[DFT (r2SCAN)] Ga3IrRu2 [P4/mmm, #123]: rigidity modulus = 105 GPa, E = 274 GPa, Poisson's coefficient ν = 0.31, volumetric mass density = 12.3 g/cm^3, bulk modulus −V(∂P/∂V) = 235 GPa, universal elastic anisotropy (AU) = 0.03
[DFT (r2SCAN)] Rh9WNb2 [P4/mmm, #123]: atomic volume = 14 Å3/atom
[DFT (r2SCAN)] Ga6IrLa [P4/mmm, #123], 193Ir Mössbauer spectrum: Ir Mössbauer isomer shift with respect to iridium metal = 0.15 mm/s
[DFT (r2SCAN)] Re2B [P63/mmc, #194]: calculated electronic band gap = 0.0 eV [observed: Re2B (hexagonal): band gap = 0 eV (a metal, no gap)]
[DFT (r2SCAN)] IrRh4Fe5 [P4/mmm, #123]: average Bader charge of Fe = 0.71 e, average Bader charge of Rh = -0.66 e, average Bader charge of Ir = -0.90 e
[r2SCAN+rVV10] Hg2TeBr3 [P21/c, #14]: calculated electronic band gap = 2.1 eV [observed: band gap = 2.03 eV (optical absorption edge)]
[DFT (r2SCAN)] WMg3O6 [R-3, #148]: Fröhlich coupling constant α for holes = 9.47, averaged LO-phonon energy ELO = 76 meV
[DFT (r2SCAN)] In2C3N6 [R-3c, #167]: heat of formation = 0.0 eV per atom
[r2SCAN+rVV10] C14H26NiO6 [P-1, #2]: net magnetization = 0.061 T
[ensemble Monte Carlo (on r2SCAN's valleys corrected by HSE06)] SnGe3O8 [Immm, #71], bands: hse06, direction: fastest, kelvin: 300, field: 300, length: 50: peak electron drift velocity = 2.88 10⁷ cm/s, field required for 90% of maximum electron velocity = 310 kV/cm, electron vd (300 kV/cm) = 2.56 10⁷ cm/s, mean electron energy ⟨E⟩ (F = 300 kV/cm) = 0.206 eV, electron v_avg from x = 0 to 50 nm under an applied field of 300 kV/cm = 2.42 10⁷ cm/s, longitudinal electron mobility (∥ E, Monte Carlo) = 360 cm2/V·s
[r2SCAN+rVV10] C12H8B2I2 [C2/m, #12]: calculated direct band gap with SOC = 1.78 eV
[DFT (r2SCAN)] Sc2OsZn [P4/mmm]: Fermi-level DOS projected onto Sc 3d orbitals (per eV per Sc atom) = 0.52, Fermi-level DOS projected onto Os 5d orbitals (per eV per Os atom) = 0.22, Fermi-level DOS projected onto Zn 3d orbitals (per eV per Zn atom) = 0.013
[DFT (r2SCAN)] Ga4Rh5Ca2 [Fmmm, #69]: mean Bader atomic volume of calcium = 14.4 Å³, mean Bader atomic volume of rhodium = 22.0 Å³, mean Bader atomic volume of gallium = 15.4 Å³
[DFT (r2SCAN)] VTaMgO6 [P42nm, #102]: volumetric mass density = 6.11 g/cm^3
[DFT (r2SCAN)] La4Pd3Cu [Pmm2]: abs. cross section per particle volume (small sphere in water, 400–700 nm) = 20 μm²/μm³, abs. cross section per particle volume (small sphere in water, 700–1350 nm) = 7.6 μm²/μm³
[DFT (r2SCAN)] Al2GaZnSr [Imm2, #44]: heat of formation = -0.4 eV per atom
[r2SCAN+D4] rock-salt LaTe [Fm-3m, #225]: bulk modulus K = 60 GPa [observed: bulk modulus = 60.6 GPa]
[DFT (r2SCAN)] ThOS [P4/nmm, #129], at 300 K: cubic anharmonic force as a percentage of the harmonic force at classical thermal displacements = 12, 4ph percentage of the scattering rate of heat-carrying modes = 4, percentage contribution of tunneling to thermal conductivity = 1
[r2SCAN+U] FeSr2O3 [Immm, #71]: average Bader charge of Sr = 1.55 e, average Bader charge of Fe = 1.23 e, average Bader charge of O = -1.44 e
[DFT (r2SCAN)] epsilon-Ni3N: closest Ni–N contact distance = 1.86 angstrom
[r2SCAN+rVV10] hexagonal Mg (10-11)/orthorhombic TaNi3 (010): W_sep = 3.51 J/m2, shortest nearest-neighbor distance across the interface = 2.48 angstrom, contact potential difference (CPD) = -0.933 eV
[r2SCAN+SOC] RhPt5 [Cmmm]: spin magnetisation = 0.38 T
[DFT (r2SCAN)] ScNi2 contact to O-terminated diamond (001): interfacial energy = -5.02 J/m2
[DFT (r2SCAN)] La3RhCu [P21/c]: Fermi-level density of states = 0.82 per eV per atom
[r2SCAN+rVV10] Te2Se [Pnnm, #58]: convex hull distance ΔE_hull = 112 meV atom⁻¹, energy of cohesion = 2.48 eV per atom, volumetric mass density = 5.68 g/cm^3, ΔEf with SOC = 0.093 eV per atom
[DFT (r2SCAN)] Mg5Si2O8F2 [P21/c, #14], at 600 K: phonon thermal conductivity along the a axis = 4.3 W m-1 K-1, lattice thermal conductivity κl in the b direction = 5.7 W m-1 K-1, κL,c = 4.0 W m-1 K-1
[r2SCAN+rVV10] BaTe4Cl6 [P-1, #2]: convex hull distance ΔE_hull = 113 meV atom⁻¹, energy of cohesion = 2.92 eV per atom, volumetric mass density = 3.91 g/cm^3, ΔEf with SOC = -1.088 eV per atom
[DFT (r2SCAN)] AlGa7As8 [F-43m, #216]: DOS effective mass md* of the conduction band = 0.065 m₀, effective conduction band density of states (300 K) = 4.1e+17 cm^-3, ΔE to next CB = 0.23 eV, effective hole mass = 0.38 m₀, m*_DOS,h = 1.3 m₀, valence band effective density of states Nv at 300 K = 3.9e+19 cm^-3
[DFT (r2SCAN)] InScAg2O4 [P-3m1, #164], at 300 K: lattice thermal conductivity κL = 21 W m-1 K-1, phonon thermal conductivity of the isotopically pure crystal = 21 W m-1 K-1, lattice thermal conductivity at a crystallite size of 100 nm = 11 W m-1 K-1, thermal diffusivity of the lattice = 8.8 mm²/s, constant-volume heat capacity = 2.37 MJ/(m³ K), heat-capacity-weighted anharmonic phonon linewidth as a percentage of frequency = 3.0
[hybrid DFT (HSE06)] Ca2(Se2O5)(SeO3) [P-1], interstitial Li (remark: further charges may be stable): (+1/0) thermodynamic transition level above the valence band edge = 2.89 eV, donor ionization energy (+1/0) = 2.04 eV
[r2SCAN+rVV10] ZrPtSn [F-43m]: κph,a (300 K, r2SCAN BTE) = 17.49 W m-1 K-1, component of the lattice thermal conductivity tensor along b at 300 K (DFT-r2SCAN, BTE) = 17.49 W m-1 K-1, phonon thermal conductivity along the c axis at 300 K from r2SCAN Boltzmann transport calculations = 17.49 W m-1 K-1, phonon mean free path at which the normalized cumulative κL reaches 0.5 (BTE with r2SCAN, T = 300 K) = 65.2 nm, isotope-pure κph at T = 300 K, averaged over directions (BTE, r2SCAN) = 18.45 W m-1 K-1, r2SCAN BTE 4ph share of heat-carrying phonon scattering at T = 300 K = 4.9 %
[r2SCAN+rVV10] melt-quenched amorphous In0.62Sn0.24W0.14O1.83 (remark: a learned potential made the glass; this method failed its lab check; its conductivities tend to be low): kAF (T = 600 K) = 0.830 W m-1 K-1